{"compound": "CsSe₃", "space_group": "P-1, triclinic", "system": "+0.8% uniaxial strain along [001]", "method": "hybrid DFT (HSE06)", "computed band gap [eV]": 1.79}
{"compound": "Ge₃S₅Se", "space_group": "R3, rhombohedral", "method": "HSE06+D3(BJ)", "computed band gap [eV]": 1.23}
{"compound": "In₅Pd₃Sc₂", "space_group": "Cmc2₁, orthorhombic", "method": "DFT (r2SCAN)", "computed band gap [eV]": 0.00}
{"compound": "Cs₂O₇SrV₂", "space_group": "C2/c, monoclinic", "method": "hybrid DFT (HSE06)", "computed band gap [eV]": 5.14}
{"compound": "Ba₃BiO", "space_group": "Pm-3m, cubic", "system": "+2% biaxial strain in the (111) plane", "method": "vdW-DF3-opt1", "computed band gap [eV]": 0.00}
{"compound": "O₁₂Pm₆Re", "space_group": "R-3, rhombohedral", "method": "hybrid DFT (HSE06)", "remark": "4f levels left out", "computed band gap [eV]": 1.64}
{"compound": "Br₆CdInRb", "space_group": "P312, trigonal", "method": "hybrid DFT (HSE06)", "computed band gap [eV]": 3.89}
{"compound": "cubic ZrO2", "space_group": "Fm-3m", "method": "BEEF-vdW", "computed band gap [eV]": 3.36, "measured": "band gap = 5.8 eV (cubic fluorite, indirect)"}
{"compound": "ordered In₀.₄Ga₀.₆As", "space_group": "Imm2, orthorhombic", "method": "revTPSS", "remark": "doubtful: the gap is so narrow that the bands may be crossed or inverted", "computed band gap [eV]": 0.10, "measured": "In0.4Ga0.6As (alloy, F-43m): band gap = 0.9 eV (polycrystal, direct, n-type, extrapolated to 0 K, optical absorption)"}
{"compound": "cubic double perovskite Ba₂NbO₆Y", "method": "DD-r2SCANH with spin-orbit coupling", "computed band gap [eV]": 5.37, "measured": "band gap = 3.8 eV (powder, diffuse reflectance)"}
{"compound": "Al2TeSe4", "space_group": "I4/m", "method": "GW (G0W0 from r2SCAN)", "computed band gap [eV]": 2.52}
{"compound": "AgAuS₂", "space_group": "C2/m, monoclinic", "system": "+2.25% biaxial strain in the (010) plane, other dimensions held", "method": "HSE06+D3(BJ)", "remark": "doubtful", "computed band gap [eV]": 0.54}
{"compound": "AgO₂Pd", "space_group": "P2/m, monoclinic", "method": "hybrid DFT (HSE06)", "computed band gap [eV]": 1.23}
{"compound": "K2LiFeH6", "space_group": "P-3m1", "method": "hybrid DFT (HSE06)", "computed band gap [eV]": 3.50}
{"compound": "Bi₂Cs₂Ga₂O₇", "space_group": "P-3m1, trigonal", "method": "hybrid DFT (HSE06)", "computed band gap [eV]": 4.64}
{"compound": "CuInO₃", "space_group": "Pnma, orthorhombic", "method": "hybrid DFT (HSE06)", "computed band gap [eV]": 2.14}
{"compound": "NaTlNpF6", "space_group": "P-31c", "method": "hybrid DFT (HSE06)", "computed band gap [eV]": 4.16}
{"compound": "In3Al2P4Sb", "space_group": "R3m", "method": "hybrid DFT (HSE06)", "computed band gap [eV]": 1.09}
{"compound": "CaMnSb₂", "space_group": "P4/nmm, tetragonal", "system": "+1.5% biaxial strain in the (001) plane", "method": "AM05", "computed band gap [eV]": 0.00}
{"compound": "C₅Ca₂Co₅LuY₂", "space_group": "Pmmm, orthorhombic", "method": "DFT (r2SCAN)", "computed band gap [eV]": 0.00}
{"compound": "BrSbSe", "space_group": "P6₃mc, hexagonal", "method": "HSE06+D3(BJ)", "computed band gap [eV]": 1.38, "measured": "BrSbSe (SbSI type, Pnma): band gap = 1.84 eV"}
{"compound": "Ba2MnTaO6", "space_group": "I4/mmm", "method": "hybrid DFT (HSE06)", "computed band gap [eV]": 2.54}
{"compound": "Al3Ga5As7Sb", "space_group": "Pm", "method": "M06-SX", "computed band gap [eV]": 1.24}
{"compound": "Mo₃O₁₀Ra", "space_group": "P2₁/c, monoclinic", "method": "r2SCANh", "computed band gap [eV]": 3.69}